SrO (Fm-3m): Enthalpy of mixing parameter on the Sr-rich side of rock-salt CaxSr1-xO, equal to the heat of solution per mole of CaO dilute in SrO (positive = endothermic): B in dH = x(1-x)[A x + B(1-x)], A = 27040 J/mol, the temperature-independent part of a subregular excess Gibbs energy fitted to the measured miscibility gap (not calorimetric) by measurement -> value 24915 J/mol
RbI (Fm-3m, 298 K): Enthalpy of mixing of the rock-salt RbI-RbBr solid solution with 50% of the I replaced by Br, at 25 °C, per mole of formula units, relative to pure RbI and RbBr (positive = endothermic mixing) by measurement -> value 1380 J/mol
CdS (P63mc, powder): Enthalpy of the zinc-blende to wurtzite transition (wurtzite minus zinc blende) at the Zn-free end, x = 0, of Cd1-xZnxS, +/- 50 J/mol; it rises to 1700 J/mol when all Cd is replaced by Zn by measurement -> value 550 J/mol
BaTiO3 (Amm2, powder, 165 K): Enthalpy of the rhombohedral-to-orthorhombic transition (heat absorbed on heating, at 165 K) of BaTiO3 with 5% of the Ba replaced by Pb; Pb raises it from the 37 J/mol measured for undoped BaTiO3 in the same work by measurement -> value 50 J/mol
Ni (Fm-3m, 1373 K): Regular-solution parameter of solid Ni-Co alloys at 1373 K: molar excess Gibbs energy of mixing (not the enthalpy) divided by x(Ni)*x(Co), relative to the pure solid metals; positive means mixing is less favourable than in an ideal solution by measurement -> value 2640 J/mol
Ca (Fm-3m): Enthalpy of the fcc to bcc transition of calcium at ambient pressure, near 716 K: H(bcc) minus H(fcc), positive meaning that bcc lies higher (uncertainty 75 J/mol) by measurement -> value 930 J/mol
Fe3C (Pnma, 1273 K): Coefficient of the Mn fraction y in the Gibbs energy of formation of (Fe1-yMny)3C at 1273 K from fcc Fe, undercooled fcc Mn and graphite, per mole of formula. The coefficient of the Fe fraction is -2760 and mixing is essentially ideal; more negative is more stable, so Mn stabilises cementite by measurement -> value -35790 J/mol
Ir (Fm-3m, 1473 K): Partial molar excess Gibbs energy of Fe at infinite dilution in fcc Ir (RT ln of Fe's activity coefficient, per mole of Fe, relative to fcc Fe) at 1 atm. It is the Ir-rich-limit Margules parameter of an asymmetric fit to Fe activities measured in fcc Fe-Ir alloys at 1200 degC, and is taken as the enthalpy of solution with excess entropy neglected. Negative means that dissolving Fe in Ir is favourable by measurement -> value -51814 J/mol